| Formula | Symmetry | Case | Functional | Remark | Formation energy per atom [eV per atom] | experiment |
|---|---|---|---|---|---|---|
| CaHfN<sub>2</sub> | No. 129 | - | AM05 | doubtful: it includes the strain energy of another functional's geometry | -1.64 | - |
| Cd2SeTe | Pmmn | - | PBEsol | - | -0.33 | - |
| Mn2InGe | P4/mmm | - | PBEsol | - | 0.11 | - |
| YZr2Ga6 | P6/mmm | - | r²SCAN | - | -0.62 | - |
| Tl<sub>2</sub>WI<sub>2</sub>Cl<sub>4</sub> | No. 12 | - | r2SCAN+U+rVV10 | - | -0.92 | - |
| Ta<sub>4</sub>GeSi<sub>7</sub> | No. 25 | - | BEEF-vdW | - | -0.34 | - |
| CrW3Si8 | C222 | - | LAK | doubtful: it includes the strain energy of another functional's geometry | -0.04 | - |
| Cs<sub>2</sub>SnIBr<sub>5</sub> | No. 107 | - | r2SCAN+rVV10 | - | -1.39 | - |
| CrHfTiO<sub>7</sub> | No. 148 | - | r2SCAN+rVV10 | - | -2.82 | - |
| CuAlTe<sub>0.5</sub>Se<sub>1.5</sub> | No. 122 | disordered solid solution | r2SCAN+rVV10 | - | -0.64 | - |
| HgZn<sub>2</sub>Cd<sub>2</sub>STe<sub>4</sub> | No. 1 | P1-type order, 50% pairs of dissimilar atoms | PET-OMat-S (machine-learned potential) | - | -0.42 | - |
| IrF<sub>3</sub> | No. 167 | - | vdW-DF-C09 | - | -1.37 | formation enthalpy -1013 kJ/mol for Ir2F6 (0 K) |
| RhZn5 | Immm | - | r²SCAN | - | -0.26 | - |
| NbRu<sub>5</sub>C<sub>4</sub> | No. 123 | - | PET-OMat-S (machine-learned potential) | - | 0.74 | - |
| Ba<sub>9</sub>AgCd<sub>4</sub>Sb<sub>9</sub> | No. 26 | - | r2SCAN+rVV10 | - | -1.04 | - |
| TiPtAl | P63/mmc | - | PBEsol | - | -0.92 | - |
| tetragonal Nb<sub>5</sub>Ge<sub>3</sub> | - | - | r²SCAN | - | -0.55 | - |
| CoAlCl<sub>6</sub> | No. 12 | - | rev-vdW-DF2 | - | -1.26 | - |
| Sc<sub>4</sub>In<sub>3</sub>N<sub>7</sub> | No. 160 | - | r²SCAN | - | -1.20 | - |
| Co<sub>2</sub>PtSn<sub>4</sub> | No. 166 | - | r²SCAN | - | -0.10 | - |
| Mn2ZnN | Cmcm | - | r²SCAN | - | -0.39 | - |
| K<sub>4</sub>TlY<sub>3</sub>O<sub>8</sub> | No. 166 | - | r²SCAN | - | -2.54 | - |
| MnP<sub>2</sub>O<sub>7</sub> | No. 14 | - | r2SCAN+U | - | -2.25 | - |
| K<sub>3</sub>La<sub>2</sub>HoTe<sub>6</sub> | No. 12 | - | r2SCAN+rVV10 | - | -1.71 | - |
| Mo<sub>3</sub>W<sub>5</sub>N<sub>8</sub> | No. 12 | - | r2SCAN+D3(BJ)-ATM | doubtful: it includes the strain energy of another functional's geometry | -0.40 | - |
| BaSr3Ca4Sb4 | Amm2 | - | AM05 | doubtful: it includes the strain energy of another functional's geometry | -0.91 | - |
| Ni<sub>2</sub>Sb<sub>3</sub>Te | No. 6 | - | r²SCAN | - | -0.20 | - |
| CaMgW<sub>2</sub>O<sub>8</sub> | No. 82 | - | SOGGA | - | -2.46 | - |
| LuNbO<sub>3</sub> | No. 71 | - | r²SCAN | - | -3.14 | - |
| InGaMgO<sub>4</sub> | No. 74 | - | LDA | - | -2.20 | - |
| KAgSe | No. 194 | - | PBEsol | - | -0.66 | - |
| UMn2 | Fd-3m | - | SevenNet-l3i5 (machine-learned potential) | - | -0.05 | - |